According to hybrid DFT (HSE06), LiMg2NS (P4/mmm) (remark: doubtful: it includes the strain energy of another functional's geometry) has a formation energy from the elements of -1.05 eV per atom.
According to DFT (r2SCAN), Cu3AuZn3 (No. 2) has a formation energy from the elements of -0.10 eV per atom.
According to MACE-MPA-0 (machine-learned potential), Mg4La4BiP3O2 (Amm2) has a formation energy from the elements of -1.48 eV per atom.
At the rMS-RPBEl level, FeMnPt4Ni4 (P4mm) (remark: not the ground state; doubtful: it includes the strain energy of another functional's geometry) shows a formation energy from the elements of -0.19 eV per atom.
At the RPA@PBEsol level, HfMnGa (No. 107) (remark: doubtful: it includes the strain energy of another functional's geometry) shows a formation energy from the elements of -0.25 eV per atom.
At the DFT (r2SCAN) level, HfSn3S8 (No. 166) shows a formation energy from the elements of -0.78 eV per atom.
As measured, PtGe (Pnma) has a formation enthalpy of -91 kJ/mol (by direct synthesis calorimetry). According to PET-OMat (a learned potential that was trained on PBE), at its own relaxed structure and not DFT's, MnP-type PtGe has a formation energy from the elements of -0.46 eV per atom.
According to DFT (r2SCAN), Ti2VGe6 (No. 21) has a formation energy from the elements of -0.30 eV per atom.
At the hybrid DFT (HSE06) level, BSiSbN4 (No. 146) (remark: doubtful) shows a formation energy from the elements of -0.34 eV per atom.
According to WC, Cd3Hg2Zn3S8 (P3m1) (remark: doubtful: it includes the strain energy of another functional's geometry) has a formation energy from the elements of -0.56 eV per atom.
At the hybrid DFT (HSE06) level, Nd2Si2O7 (P-1) shows a formation energy from the elements of -3.30 eV per atom.
At the DFT (PBEsol) level, Y2Ge3 (No. 71) shows a formation energy from the elements of -0.83 eV per atom.
According to DFT (r2SCAN), K12BaY13SbS25 (No. 146) has a formation energy from the elements of -2.15 eV per atom.
At the PET-OMat-S (machine-learned potential) level, TiFeB2 (No. 14) shows a formation energy from the elements of -0.59 eV per atom.
According to DFT (r2SCAN), Ti3ReRh2 (No. 123) has a formation energy from the elements of -0.77 eV per atom.
According to r2SCAN+rVV10, CsSc2Zr5N8 (P-6m2) has a formation energy from the elements of -1.89 eV per atom.